Calculated properties

Crystal, Symmetry, Case, Method, Remark, net spin moment [μB/atom], experimental value
AgOsCl6, P42/m, -, DFT (r2SCAN), -, 0.00, -
tetragonal RbCrF3 perovskite, I4/mcm, -, r²SCAN+U, -, 0.00, -
NiPd2Cu3, No. 2, -, DFT (r2SCAN), -, 0.00, -
ordered MnSi0.5Ge0.5, No. 4, -1.6% equibiaxial strain in (001), hybrid DFT (HSE06), -, 1.15, "unstrained MnSi0.5Ge0.5 (alloy, B20 cubic chiral, P213): saturation moment per atom = 0.5 μB (high-field magnetization)"
LaPr(BO3)2, No. 11, -, hybrid DFT (HSE06), 4f moments left out, 0.00, -
ZnAl10O16, No. 160, -, DFT (r2SCAN), -, 0.00, -
SrIr4Zn8, No. 139, -, DFT (r2SCAN), -, 0.00, -
MnUSe3, Cmcm, -, DFT (r2SCAN), -, 0.00, -